Simulation summary

Q: What does DFT (r2SCAN) give for CaF2-type AuGa2 (with the lattice vectors of PtGa2)?
A: The c44 is 26.21 GPa, the direction-averaged Drude plasma frequency is 8.143 eV, the mean ρ_0 × λ over crystal directions is 9.934 10⁻¹⁶ Ω m², the VRH Poisson's ratio is 0.435, the polycrystalline P-wave velocity is 3.847 km/s and the polycrystalline shear wave velocity is 1.303 km/s.

Q: What does hybrid DFT (HSE06) give for AlGe2Se [P-3m1]?
A: The calculated smallest direct band-gap energy E_g,dir is 1.01 eV.

Experimentally, NaCl (Fm-3m) has a highest zone-centre phonon of 164 cm⁻¹ (film, far-infrared transmission).
Task: estimate the optB88-vdW result for common salt (+0.75% biaxial strain parallel to (001)) (remark: without LO-TO splitting).
Answer: highest optical phonon frequency at Γ 182 1/cm

Task: estimate the DFT (r2SCAN) result for Ru2TiV [Fm-3m].
Answer: volume per atom 13.9 Å^3/atom

Task: estimate the DFT (r2SCAN) result for F6GaY [Fm-3m].
Answer: ρ_calc 3.39 g/cm³ and cohesive energy E_c 5.18 eV/atom

Measurements on O4Sr2V (I4/mmm) find a band gap of 0.2 eV (film, optical conductivity).
Task: estimate the PBEsol+DMFT at 600 K, paramagnetic result for alpha-O4Sr2V [I4/mmm] (double counting: following, kelvin: 600).
Answer: band gap of the paramagnetic state from DMFT 0.0 eV, mass enhancement m*/m from DFT+DMFT 2.2, DMFT electronic specific heat coefficient per formula unit 34.3 mJ/(mol K²), largest long-lived local moment of the paramagnet along a single axis from dynamical mean-field theory 0.7 Bohr magnetons and largest single-axis instantaneous local moment from dynamical mean-field theory 1.58 Bohr magnetons

Q: What does DFT (r2SCAN) give for AlCa2EuO5 [P4mm]?
A: The largest local moment is 6.05 Bohr magnetons, the magnetization is 0.63 T and the min(E_non-FM) − E_FM is 0.0 meV per magnetic atom.

Q: What does DFT (r2SCAN) give for Al8C3N4 [R-3m]?
A: The bulk modulus B_0 is 184 GPa.

Task: estimate the DFT (r2SCAN) result for CuF5K [P21].
Answer: magnetization M 0.00 μB per atom

Task: estimate the the Bethe-Salpeter equation (on r²SCAN's bands) result for F2HMgRb [P4/mmm].
Answer: E_b^BSE (lowest singlet exciton) 1.580 eV, splitting between the lowest singlet and the lowest bright exciton 0.000 meV, E(first non-dark singlet) − E(S_1) 0.000 meV, total oscillator strength of the lowest bright exciton 6.33 per nm³, oscillator strength f of the lowest-energy bright exciton, maximized over light polarization 19.0 per nm³ and singlet–triplet energy gap ΔE_ST 1163.7 meV

Q: What does DFT (PBE) give for Cs4In2Tl [I4/m] (NM calculation)?
A: The ρ_calc is 3.75 g/cm³, the cohesive energy E_c is 1.41 eV/atom and the electronic DOS g(E_F) is 0.78 per eV per atom.

Measurements on unstrained GeTe (Fm-3m) find a volume of 26.81 Å³/atom (diffraction).
Task: estimate the DFT (r2SCAN) result for rhombohedral germanium(II) telluride (-1.6% biaxial strain parallel to (0001)).
Answer: volume per atom 27.5 Å^3/atom

Q: What does r²SCAN+rVV10 give for BaI5In2Li [Cmc21]?
A: The volume per atom is 38.3 Å^3/atom.

Experiment gives unstrained Cu3Sn (phase not stated) a resistivity of 8.93 μΩ cm (298 K).
Task: estimate the DFT (PBEsol) result for Cu3Sn [P63/mmc] (with the lattice vectors of Ni3Sn).
Answer: electron-phonon resistivity at 300 K 4.3 μΩ-cm

Q: What does r²SCAN+rVV10 give for Cd3GaSb3 [P21/c]?
A: The ρ_calc is 6.23 g/cm³, the energy relative to competing phases is 55 meV atom⁻¹ and the cohesive energy E_c is 2.25 eV/atom.

As measured, NbB (Cmcm) has a resistivity of 64.5 μΩ cm (CrB type, ceramic, hot-pressed).
Q: What does DFT (PBEsol) give for CrB-type niobium monoboride?
A: The electron-phonon resistivity at 300 K is 9.0 μΩ-cm.

Q: What does DFT (r2SCAN) give for BaHg2Pb2 [I4/mmm]?
A: The volume per atom is 31.7 Å^3/atom.

Measurements on BaMnF4 (Cmc21) find a density of 4.634 g/cm³ (X-ray density).
Task: estimate the r²SCAN+rVV10 result for BaMnF4 [Cmc21].
Answer: ρ_calc 4.79 g/cm³, energy relative to competing phases -1 meV atom⁻¹ and cohesive energy E_c 5.12 eV/atom

Task: estimate the DFT (r2SCAN) result for Cu5Ge3Y4 [P-6m2].
Answer: bulk modulus B_0 95 GPa

Q: What does DFT (PBE) give for ZrSiC2 [P3m1] (remark: doubtful)?
A: The ε_∞ (isotropic average) is 16.43 and the directionally averaged long-wavelength refractive index is 4.054.

Q: What does hybrid DFT (HSE06) give for ClMg2P [R-3m]?
A: The calculated smallest direct band-gap energy E_g,dir is 2.01 eV.

Q: What does DFT (PBEsol) give for N2TaV [P-6m2]?
A: The mean ρ_0 × λ over crystal directions is 19.15 10⁻¹⁶ Ω m², the ρλ perpendicular to the c-axis is 21.62 10⁻¹⁶ Ω m², the ρλ figure of merit for c-axis transport is 15.59 10⁻¹⁶ Ω m², the VRH Poisson's ratio is 0.249, the polycrystalline P-wave velocity is 7.410 km/s and the polycrystalline shear wave velocity is 4.283 km/s.

Q: What does DFT (r2SCAN) give for CsKTe [F-43m]?
A: The ρ_calc is 3.09 g/cm³ and the cohesive energy E_c is 2.46 eV/atom.

Task: estimate the DFT (r2SCAN) result for double perovskite Ca2MnO6Re.
Answer: ρ_calc 5.92 g/cm³ and cohesive energy E_c 5.70 eV/atom